hexagonal ordered W0.5Mo0.5S2 (P-6m2, #187), biaxially strained by +1.5% in the (0001) plane by PBEsol+DMFT -> largest paramagnetic-state d-shell local moment at long times 0.000 Bohr magnetons, maximum instantaneous local moment of a d shell 1.731 Bohr magnetons
monoclinic NbScCd2O6 (P2_1/c, #14) by DFT (r2SCAN) -> calculated VBM–CBM gap 3.30 eV
monoclinic RuNiSe4 (P2_1/c, #14) by hybrid DFT (HSE06) -> calculated VBM–CBM gap 0.82 eV
MoS2(0001) (R3m) covered by CuI(111)A (F-43m) by r2SCAN+rVV10 -> separation work 0.345 J/m^2, shortest nearest-neighbour distance across the interface 2.27 Å, dipole potential step across the interface 0.164 eV
Hf5CuSn3 (P63/mcm) by r2SCAN, harmonic -> minimum optical phonon frequency at q = 0 (r2SCAN, imaginary given as negative) 21 1/cm, r2SCAN wavenumber of the highest optical mode at Γ excluding the non-analytical term 207 1/cm, lowest r2SCAN phonon frequency at zone-boundary points q = G/2 (negative if imaginary) 25 1/cm, wavenumber of the largest imaginary mode at the r²SCAN level (written as negative, 0 if absent) 0 1/cm, max. phonon freq. (r2SCAN) 207 1/cm, mean phonon wavenumber at the r²SCAN level 122 1/cm
tetragonal AlGa6La (P4/mmm, #123), ε = +3% along [110], all other strain components zero by PET-OMat-S (machine-learned potential) -> total energy per atom referenced to zero strain 4.117 meV atom⁻¹, σ_uniaxial (tensile > 0) 2.082 GPa
Na3BeAlSi2O8 (P21212), at 300 K by DFT (r2SCAN) -> phonon frequency below which 50% of the heat is carried for a grain size of 100 nm 77 1/cm, phonon frequency below which 90% of the heat is carried for a grain size of 100 nm 354 1/cm
rhombohedral Al2Pt4TiTh (R-3m, #166) by DFT (r2SCAN) -> average QTAIM charge of Th 2.02 e, average QTAIM charge of Ti 1.62 e, average QTAIM charge of Pt -1.89 e, average QTAIM charge of Al 1.96 e
orthorhombic PdYMg2(001) (Cmcm, #63), 16.5 Å thick film by DFT (r2SCAN) -> E_vac − E_F 3.28 eV
monoclinic FePSe (P2_1/c, #14) by r2SCAN shifted to the HSE06 gap -> calculated absorption onset relative to the band gap 0.08 eV, optical absorption edge at 10 μm⁻¹ (direct transitions only) 2.23 eV, direct optical absorption coefficient α at λ = 589 nm 0.00 per μm, theoretical maximum power conversion efficiency of a 0.5 μm thick solar cell from direct absorption 18.6 %
tetragonal Zr3Ba4O10 (I4/mmm, #139) by DFT (r2SCAN) -> Ba 5p electron count per atom (filled states) 5.9, occupied Ba 5p band center relative to the valence band maximum -10.63 eV, Zr 4d electron count per atom (filled states) 1.9, occupied Zr 4d band center relative to the valence band maximum -2.61 eV, O 2p electron count per atom (filled states) 5.1, occupied O 2p band center relative to the valence band maximum -1.52 eV
aragonite-type NdBO3(101), terminated by 2 O, with Nd beneath by DFT (r2SCAN) (remark: 4f levels left out) -> occupied surface-state level above the bulk VBM 0.29 eV, depth of empty surface states below the conduction band minimum 0.27 eV, mean tensile surface stress (τ_11 + τ_22)/2 0.2 N/m
CePO4 (P21/c) by r2SCAN+U and HSE06 -> wavenumber of the highest-lying longitudinal polar phonon 1169 1/cm
orthorhombic Pm2TlLiS4 (Cmcm, #63) by r2SCAN+rVV10 shifted to the HSE06 gap -> refractive index n along [100] at λ = 589 nm 2.66, b-axis refractive index at 589 nm 2.65, c-axis refractive index at 589 nm 2.59
tetragonal Hg2CuBS4 (I-4, #82) by a model fitted to full electron-phonon transport (PBEsol, on bands fitted to HSE06's) -> peak directionally averaged thermoelectric power factor for electrons, predicted by a model fit to full matrix elements 7.5 μW/(cm K²)
cubic SnNiTi (F-43m, #216), keeping the ZrNiSn lattice by DFT-PBEsol -> G_Hill 57.43 GPa, Young's modulus (Voigt–Reuss–Hill average) 140.5 GPa, C11 163.5 GPa, C12 45.21 GPa, C44 56.30 GPa; vs measured: unstrained SnNiTi (F-43m): Young's modulus = 171.6 GPa; unstrained SnNiTi (half-Heusler, F-43m): shear modulus = 67.5 GPa (isotropic polycrystal, printed as c44, RUS)
trigonal LaCaRbBr6 (P-31c, #163) by r2SCAN+rVV10 -> hull distance 59 meV atom⁻¹, E_coh 3.99 eV/atom, calculated density 3.53 g/cm3
orthorhombic ZnCeTlTe3 (Cmcm, #63) by hybrid DFT (HSE06) -> calculated VBM–CBM gap 2.24 eV
Rb3Li2VF8 (P-3m1) by r2SCAN+U -> hole effective mass m_h* in the (001) plane 20 m_e
Pnma LaScO3(100) on Fd-3m Si(110) by r2SCAN+rVV10 -> separation work 1.84 J/m^2, shortest nearest-neighbour distance across the interface 1.73 Å, dipole potential step across the interface -1.87 eV
InCdSbSe, (11-20) film, ≈9-Å-thick layer with the outermost Sb substituted by P, indices in the ordered crystal's lattice basis by DFT-PBEsol -> conduction band minimum below the vacuum level 4.34 eV
tetragonal Rh4RuTa5 (P4/mmm, #123) by DFT (r2SCAN) -> imaginary part of the interband dielectric function at 0.5 eV 81, imaginary part of the interband dielectric function at 0.75 eV 29, imaginary part of the interband dielectric function at 1 eV 19, imaginary part of the interband dielectric function at 1.25 eV 17, imaginary part of the interband dielectric function at 1.5 eV 16, imaginary part of the interband dielectric function at 2 eV 25
kappa-Ga2O3 (Pna2_1, #33) by DFT (r2SCAN) -> calculated density 6.13 g/cm3, energy relative to competing phases 16 meV atom⁻¹, E_coh 4.91 eV/atom; vs measured: Ga2O3 (C2/m): cohesive energy = 4.94 eV per atom (heats of formation); Ga2O3 (α, R-3c): density = 6480 kg/m³
P63/mmc TaS2(0001) on Pnma NiSi(001), fit 3 by r2SCAN+rVV10 -> separation work 1.35 J/m^2, shortest nearest-neighbour distance across the interface 2.19 Å, work function difference (TaS2 minus NiSi) 1.47 eV
rhombohedral Al9Co8Ti13 (R3m, #160) by DFT (r2SCAN) -> plasma frequency ω_p 0.75 eV, Fermi velocity v_F (rms) 0.91 ×10⁵ m/s, ρ_0λ product 86.5 ×10⁻¹⁶ Ω m², smallest intraband plasma frequency 0.74 eV, maximum Drude plasma frequency 0.77 eV, resistivity–mean free path product along the best axis 80.4 ×10⁻¹⁶ Ω m²
tetragonal Sn5In2Ir5 (I4mm, #107) by DFT (r2SCAN) -> shortest Ir–Sn bond length 2.58 Å, shortest Ir–In bond length 2.74 Å
monoclinic PdBaAs2O7 (C2/m, #12) by r2SCAN+rVV10 -> calculated density 4.90 g/cm3, energy relative to competing phases 73 meV atom⁻¹, E_coh 4.63 eV/atom
monoclinic CeLi2Cs2S4 (C2/m, #12) by DFT (r2SCAN) -> r2SCAN E_g w/o SOC 1.18 eV
LaSF(001) (P4/nmm) covered by AgInO2(01-12) (R-3m) by r2SCAN+rVV10 -> separation work 0.92 J/m^2, shortest nearest-neighbour distance across the interface 2.20 Å, dipole potential step across the interface -0.07 eV
tetragonal Ga2Zr2La (I4/mmm, #139) by DFT (r2SCAN) -> reflectance at a wavelength of 450 nm 46 %, reflectance at a wavelength of 550 nm 49 %, reflectance at a wavelength of 633 nm 42 %, reflectance at a wavelength of 650 nm 42 %
monoclinic LiAsO3 (C2/c, #15) by DFT (r2SCAN) -> hull distance 27 meV atom⁻¹, E_coh 4.28 eV/atom, calculated density 3.72 g/cm3; vs measured: density = 3.66 g/cm³ (single crystal, pycnometry)
rhombohedral Ge2TeI2 (R-3m, #166) by hybrid DFT (HSE06) -> calculated minimum direct energy gap 1.65 eV